Experimentally, InNbO4 (P2/c) has a bulk modulus of 179 GPa (powder, synchrotron X-ray diffraction under pressure). r2SCAN, Reuss's bound at 300 K predicts that InNbO4 in P2/c has a Reuss bulk modulus at 300 K by r2SCAN of 177.4 GPa. rVV10 gives Sn2Se3Te in R3m a formation energy of -0.11 eV per atom. DFT (r2SCAN) gives BeFe2Ti3 in P4/mmm a states at the Fermi level of 0.15 per eV per atom. rev-vdW-DF2 predicts that BCo2 in I4/mcm has a formation energy of -0.24 eV per atom. r2SCAN+rVV10 gives AsInSr in Pnma a mean Bader basin volume (Sr) of 20.8 Å³, a mean Bader basin volume (In) of 27.7 Å³ and a mean Bader basin volume (As) of 38.4 Å³. DFT (r2SCAN) predicts that VRh3Pt12 in P4/mmm has a states at Fermi level with spin-orbit coupling of 1.38 per eV per atom and a cohesive energy with spin-orbit coupling of 5.28 eV/atom. DFT (r2SCAN) predicts that Ge4Ni4Pr3 in Immm has a resistivity rise at 300 K of 0.35 % per K, a resistivity at 77 K of 10 μΩ cm, a resistivity of 8nm wire along best of three axes at 300 K of 61 μΩ cm, a current weighted mean free path at 300 K of 3.3 nm, a Drude lifetime at 300 K of 7.3 fs and an electronic thermal conductivity by Wiedemann Franz at 300 K of 13 W/(m K). DFT (r2SCAN) gives Ag2Mg8Ru in C2/m a states at the Fermi level of 0.39 per eV per atom. r2SCAN+rVV10 predicts that Cs3Na2NpS6 in C2/m has a hole mass (at 2° from [101]) of 1.2 m_e, a hole mass (along b) of 1.7 m_e and a hole mass (at 5° from [10−1]) of 6.3 m_e. r2SCAN+rVV10 with HSE06 band edges gives the Li interstitial (Li(i)) in antifluorite Cl6K2Pt (remark: further charges may be stable) an emission width at 300 K (hole capture at charge 0) of 0.53 eV. r2SCAN with HSE06 band edges gives vanadium substituting for Pt in BaO5PtSm2 in P4/mbm (at the chemical potential limit most favorable to the defect) a formation energy with Fermi level at valence band top (charge +2) of 1.58 eV, a formation energy with Fermi level at valence band top (charge +1) of 2.69 eV, a formation energy with Fermi level at valence band top (charge 0) of 4.96 eV, a formation energy with Fermi level at valence band top (charge -1) of 8.34 eV and a formation energy with Fermi level at valence band top (charge -2) of 11.41 eV. DFT (r2SCAN) gives InNa4O6Sb in C2 an electron mass (at 2° from the normal to the ab plane) of 0.40 m_e and an electron mass (across that direction) of 0.35 m_e. DFT (PBEsol) gives OsRb3S4 in I4/mmm a volume of 28.2 Å³ per atom. DFT (r2SCAN) gives AlN2Sc4Sn in P-6m2 an interband ε2 (0.5 eV) of 36, an interband ε2 (0.75 eV) of 31, an interband ε2 (1 eV) of 29, an interband ε2 (1.25 eV) of 27, an interband ε2 (1.5 eV) of 16 and an interband ε2 (2 eV) of 14. r2SCAN+U predicts that NiO10Ta2Te2 in P-1 has a field gradient Vzz (Ni) of 6.04 ×10²¹ V/m², a field gradient's asymmetry (Ni) of 0.60, a quadrupole coupling size (Ni) of 23.6 MHz, a highest NQR line (Ni) of 12.5 MHz, a field gradient Vzz (Ta) of -19.1 ×10²¹ V/m² and a field gradient's asymmetry (Ta) of 0.51. DFT-LDA gives RbClF2 in R-3m (on the lattice of CsClF2) a calculated smallest direct gap of 3.408 eV.